Computed values

Within LDA, a (100)-oriented Sc2Ti2Sn2O surface (I4/mmm) (8.2 Å film) is found to have a vacuum work function of 3.75 eV.
Within r2SCAN+rVV10, amorphous In2O3-SiO2-WO3 (22 mol% SiO2 and 20.5 mol% WO3, balance In2O3) (remark: a learned potential made the glass) is found to have a harmonic cV at 100 K of 0.167 J/g·K, a harmonic cV at 150 K of 0.240 J/g·K, a harmonic cV at 200 K of 0.296 J/g·K, a harmonic cV at 250 K of 0.338 J/g·K, a harmonic cV at 300 K of 0.370 J/g·K and a harmonic cV at 400 K of 0.411 J/g·K.
V4NiPt5 (P4/mmm) was studied in r²SCAN, where its modulus of elasticity in shear equals 127 GPa, its Young's modulus equals 321 GPa, its Poisson ratio equals 0.26, its ρ_calc equals 14.8 g cm⁻³, its inverse volume compressibility equals 225 GPa and its universal elastic anisotropy (AU) equals 0.78.
Within r²SCAN, Ni2PdCu9 (P4/mmm) is found to have a volume-normalized absorption cross section of a small nanosphere in water (400–700 nm) of 19 μm²/μm³ and a volume-normalized absorption cross section of a small nanosphere in water (700–1350 nm) of 4.4 μm²/μm³.
Sr2Au2Sb (Immm) was studied in r2SCAN+rVV10, where its magnitude of CQ(Sb) equals 279 MHz and its highest pure quadrupole resonance frequency of antimony equals 83.3 MHz.
CrSbS2 (Pc) was studied in r2SCAN+rVV10, where its electric field gradient Vzz at Cr equals -0.77 ×10²¹ V/m², its quadrupole asymmetry parameter for chromium equals 0.55, its magnitude of CQ(Cr) equals 2.80 MHz, its highest pure quadrupole resonance frequency of chromium equals 1.47 MHz, its electric field gradient Vzz at Sb equals 34.3 ×10²¹ V/m² and its quadrupole asymmetry parameter for antimony equals 0.11.
Sc12Ni6Sb (Im-3) was studied in r²SCAN, where its shortest Ni–Ni distance equals 2.38 Å, its NN Sc–Ni separation equals 2.41 Å and its NN Sc–Sb separation equals 3.21 Å.
The In self-interstitial (In_i) in Sr3In2P4 (Pnnm) was studied in r2SCAN+rVV10 with HSE06 band edges, where its number of unpaired electrons (q = +3) equals 0.00, its number of unpaired electrons (q = +2) equals 1 and its number of unpaired electrons (q = +1) equals 0.00.
Within r²SCAN, CeNpS4 (P4/mmm) is found to have a distance to the convex hull of 49 meV atom⁻¹, an atomization energy per atom of 5.30 eV atom⁻¹, a ρ_calc of 6.04 g cm⁻³ and a spin-orbit-corrected formation energy per atom of -1.936 eV atom⁻¹.
Within r2SCAN+SOC, weberite-type Ag2Te2O7 (remark: The undoped crystal's own electrons and holes change the coefficient by 10 μV/K or more up to 10²¹ per cm³ at 300 K, up to 10²¹ at 600 K and up to 10²¹ at 900 K, and the second set's often at heavier doping and lower temperature too. Those values, of which some even have their sign reversed, hang on the overlap, and on giving electrons and holes the same relaxation time. r2SCAN can close a real gap. HSE06 gives these bands a gap of 0.65 eV; The holes are so heavy that they may hop rather than move in bands, which the calculation assumes) is found to have an undoped electrical conductivity over relaxation time along the c axis at 300 K of 4.7 ×10¹⁸ per Ω m s, an undoped electrical conductivity over relaxation time along the c axis at 600 K of 9.6 ×10¹⁸ per Ω m s and an undoped electrical conductivity over relaxation time along the c axis at 900 K of 15 ×10¹⁸ per Ω m s.
BaLaMn2O6 (P4/mmm) was studied in r2SCAN+U, where its absorptive part of the interband relative permittivity at 3 eV equals 1.0 and its absorptive part of the interband relative permittivity at 5 eV equals 5.0.
TaRu7 (P-6m2) was studied in r²SCAN, where its √⟨u_c²⟩ of Ta at 298 K equals 0.058 Å, its 298 K rms displacement ⟨u_⊥c²⟩^(1/2) of tantalum atoms equals 0.053 Å, its √⟨u_c²⟩ of Ru at 298 K equals 0.055 Å and its 298 K rms displacement ⟨u_⊥c²⟩^(1/2) of ruthenium atoms equals 0.053 Å.
Within r²SCAN, VCrMnSi (F-43m) is found to have a bulk modulus of 215 GPa.
C8H8Cl2O6 (P21/c) was studied in r2SCAN+rVV10, where its electron effective mass along the b axis equals 2.7 m0 and its me*[001] equals 4.6 m0.
ZnO(10-10) (P6_3mc) with a Li3P(10-11) (P6_3/mmc) overlayer was studied in r2SCAN+rVV10 with HSE06 band edges, where its valence band offset (Li3P relative to ZnO) equals 2.08 eV and its conduction band offset (Li3P relative to ZnO) equals 0.84 eV.
SrN2 (I4/mmm) was studied in r²SCAN, where its sum of the elastic compliance constants s11 and s12 at 0 K equals 6.17 1/TPa, its elastic compliance S13 at 0 K equals -0.42 1/TPa and its elastic compliance S33 at 0 K equals 3.80 1/TPa.
a (0001)-oriented Ti2Ge surface (P-62m) (outermost layer Ti3Ge2, subsurface Ti3Ge and, on the other side, outermost layer Ti3Ge, subsurface Ti3Ge2) was studied in r²SCAN, where its averaged surface energy E_surf equals 2.04 J/m² and its mean tensile surface stress τ (in-plane average) equals 1.5 N/m.
Within HSE06, UCoP2 (P4/nmm) is found to have a net magnetic moment μ of 0.74 μ_B/atom.
A Nb dopant on a Hf site (Nb_Hf) in orthorhombic perovskite CaHfS3 (in the growth that favours it most) was studied in r2SCAN with HSE06 band edges (remark: further charges may be stable), where its defect formation energy at the valence band maximum (q = +1) equals -0.43 eV, its defect formation energy at the valence band maximum (q = 0) equals 0.98 eV, its defect formation energy at the valence band maximum (q = -1) equals 2.78 eV and its defect formation energy at the valence band maximum (q = -2) equals 4.97 eV.
Within r2SCAN+rVV10, Ca4P (Pm-3m) is found to have a μ_P of 0.05 Bohr magnetons.
Within r2SCAN+rVV10, Pd2Si(0001) (P-62m) deposited on Be(0001) (P6_3/mmc) is found to have a work of separation (WoS) of 3.08 J/m², a shortest interatomic distance across the interface of 2.22 Å and an interfacial contact potential of -0.775 eV.
BaAg2SiSeS3 (P1) was studied in r²SCAN (remark: signs depend on the cell's orientation), where its NLO coefficient d11 equals 9.67 pm/V, its NLO coefficient d22 equals 6.35 pm/V, its NLO coefficient d23 equals -5.94 pm/V, its NLO coefficient d13 equals -3.17 pm/V, its NLO coefficient d12 equals -3.05 pm/V and its NLO coefficient d31 equals 2.62 pm/V.
A Li–Li defect pair (Li_Zn–Li_Zn) in InGaZnO4 (P2/m) (an ordered alloy) was studied in HSE06, where its magnetic moment (q = -1) equals 1 Bohr magnetons and its magnetic moment (q = -2) equals 0 Bohr magnetons.
Within PBEsol, Ta (Im-3m) is found to have a cell volume per atom of 17.7 Å³/atom. As measured, it has a volume of 18.01 Å³/atom (diffraction).
CrSnSe3 (P2_1/m) was studied in r2SCAN+rVV10, where its vibrational Helmholtz free energy at 50 K equals 27 meV atom⁻¹, its vibrational Helmholtz free energy at 100 K equals 22 meV atom⁻¹, its vibrational Helmholtz free energy at 200 K equals 1 meV atom⁻¹, its vibrational Helmholtz free energy at 298 K equals -32 meV atom⁻¹, its vibrational Helmholtz free energy at 600 K equals -176 meV atom⁻¹ and its vibrational Helmholtz free energy at 1000 K equals -427 meV atom⁻¹.
Within r²SCAN, a (001)-oriented Mg2CoIr5B2 surface (P4/mbm) (outermost layer Mg2CoB2, subsurface 5 Ir and, on the other side, outermost layer 5 Ir, subsurface Mg2CoB2) is found to have an averaged surface energy E_surf of 2.72 J/m² and a mean tensile surface stress τ (in-plane average) of 1.9 N/m.
Within r2SCAN shifted to the HSE06 gap, Tm4(Te4O10)(SO4)4 (P-1) (remark: 4f levels left out) is found to have an E_onset (direct absorption, α = 1/μm) of 5.30 eV, a calculated E_onset − Eg of 0.11 eV, an E_onset (direct absorption, α = 10/μm) of 5.45 eV, a direct contribution to the absorption coefficient at 589 nm of 0.00 per μm and a theoretical maximum power conversion efficiency of a 0.5 μm thick solar cell from direct absorption of 0.0 %.
Within r²SCAN, zinc-blende MgSe is found to have a length of lattice vector a of 5.939 Å, a ρ_calc of 3.275 g cm⁻³, a mean nearest-neighbour (NN) spacing of 2.571 Å and a Se–neighbour distance averaged over the 4 closest atoms of 2.571 Å. Measurements on MgSe (phase not stated) find a density of 4.21 g/cm³.
The random-alloy phase of Zr0.5Sc0.5Al3 (Pm-3m) was studied in r²SCAN, where its heat of formation equals -0.50 eV atom⁻¹.
Na3FeSe3 (P2_1/c) was studied in r²SCAN, where its bulk modulus equals 25 GPa.
Within r²SCAN, Fe4CoAl (P4/mmm) is found to have a shortest Fe–Fe distance of 2.48 Å, a NN Fe–Co separation of 2.49 Å and a NN Fe–Al separation of 2.51 Å.
Al8Sn (I4/mmm) was studied in HSE06, where its cell volume per atom equals 17.6 Å³/atom.